Simulation summary

## Cs2SnH4F10 (P21/c)
r²SCAN results
energy above the ground-state hull: 0.0 meV atom⁻¹
E_coh per atom: 3.73 eV per atom
crystallographic density D_x: 3.69 g cm⁻³
heat of formation with spin-orbit effects included: -2.392 eV per atom

## PtSn3S8 (R-3m), at 300 K
r²SCAN+rVV10 results
κ-weighted median phonon group velocity for transport along the least conductive direction: 1.4 km s⁻¹
κ-weighted median phonon lifetime for transport along the least conductive direction: 80 ps

## Ba4Co3NbO12 (P1)
r²SCAN+U shifted to the HSE06 gap results
calculated absorption edge offset above E_g: 0.02 eV
direct optical absorption onset E_onset at 10 μm⁻¹: 3.18 eV
linear absorption coefficient (direct transitions, 589 nm): 0.00 per μm
ideal solar cell efficiency for a 0.5 μm thick absorber with direct absorption only: 10.7 %

## Pb3GeO5 (P21), O-site N, site 2a at 0.33 0.09 0.31
HSE06 results
acceptor ionization energy (0/1-): 0.94 eV
E_CBM - E(0/1-): 2.36 eV

## Cu2B2Se3S (C2)
HSE06 results
calculated direct gap E_g^dir: 2.36 eV

## ScCo2 (Fd-3m)
r²SCAN0 results
ΔE_f: -0.26 eV per atom
experiment: formation enthalpy -97.5 kJ/mol, or -0.337 eV per atom (by direct synthesis calorimetry)

## ScInS3(001) slab (I41/amd), atoms: as cut
HSE06, as a correction to r²SCAN+rVV10 results
surface ionization potential from the HSE06 hybrid functional: 6.02 eV
surface electron affinity (EA) from the HSE06 hybrid functional: 3.53 eV

## AgZn7Al12 (R-3)
r²SCAN results
n(Ag 4d) per atom summed over filled states: 9.8
occupied Ag 4d band center relative to the Fermi level: -5.69 eV
n(Zn 3d) per atom summed over filled states: 9.9
occupied Zn 3d band center relative to the Fermi level: -8.04 eV
n(Al 3p) per atom summed over filled states: 2.4
occupied Al 3p band center relative to the Fermi level: -4.37 eV

## MoWAu10 (C2/m)
PBEsol results
V/N: 16.8 Å3/atom

## Y6WO12 (R-3), native O interstitial
r²SCAN with HSE06 band edges results
E(2+/1+) - E_VBM: 0.61 eV
E_CBM - E(2+/1+): 3.92 eV
E(1+/0) - E_VBM: 1.14 eV
donor ionization energy (1+/0): 3.39 eV
E(0/2-) - E_VBM: 1.82 eV
E_CBM - E(0/2-): 2.71 eV

## Y2Zn2Al (Cmmm)
r²SCAN results
reflectance at a wavelength of 450 nm: 50 %
reflectance at a wavelength of 550 nm: 45 %
reflectance at a wavelength of 633 nm: 50 %
reflectance at a wavelength of 650 nm: 52 %

## BiCrCl6 (C2)
rVV10 results
V/N: 26.9 Å3/atom

## AgAuZn4 (F-43m)
r²SCAN results
lightness in the CIE L*a*b* color space: 87
redness (a*): -2
b*: -3
chroma in the CIE L*a*b* colour space: 4

## BaYSn (P4/nmm)
r²SCAN results
electric field gradient V_zz at Sn: 3.16 ×10²¹ V/m²
tin electric field gradient (EFG) asymmetry parameter: 0.00

## Fr2ZnSe2 (Ibam)
r²SCAN+rVV10 results
electric field gradient V_zz at Fr: -11.1 ×10²¹ V/m²
francium electric field gradient (EFG) asymmetry parameter: 0.53
electric field gradient V_zz at Zn: -1.56 ×10²¹ V/m²
zinc electric field gradient (EFG) asymmetry parameter: 0.45
modulus of the zinc nuclear quadrupole coupling e²Qq/h: 4.61 MHz
highest Zn NQR frequency: 1.33 MHz

## Sc5Ni2As (I4/mcm)
r²SCAN results
number of interstitial electrons per formula unit: 0.21

## Fr3WH7 (Fmm2)
r²SCAN results
n(W 5d) per atom summed over filled states: 4.9
centre of gravity of the occupied W 5d states with respect to the top of the valence band: -1.81 eV
n(H 1s) per atom summed over filled states: 1.4
centre of gravity of the occupied H 1s states with respect to the top of the valence band: -2.76 eV

## Mg6NbO8 (Cmmm)
HSE06 results
calculated direct gap E_g^dir: 1.95 eV

## Ca3MgS4 (P4/mmm)
r²SCAN results
Bader partial charge averaged over Ca sites: 1.51 e
Bader partial charge averaged over Mg sites: 1.71 e
Bader partial charge averaged over S sites: -1.56 e

## Ni3Al2Si (P4/mmm)
SevenNet-0 (machine-learned potential) results
bulk elastic modulus: 186 GPa

## film of Al(111) on AlSb(111)B, fit 3
r²SCAN+rVV10 results
remark: this method failed a lab check: work of separation
work of separation: 0.959 J/m²

## LaAl(BO3)2 (R-3), CB electrons
HSE06 with spin–orbit coupling results
peak τ-scaled power factor σS²/τ at 600 K: 38 ×10¹⁰ W/(m K² s)

## Zr2MnPt (P4/mmm)
r²SCAN results
calculated band gap E_g: 0.00 eV

## Ba2Bi2O2S3 (C2/m)
r²SCAN with spin–orbit coupling results
undoped thermopower S at 900 K with relaxation time inversely proportional to the DOS: 56 uV/K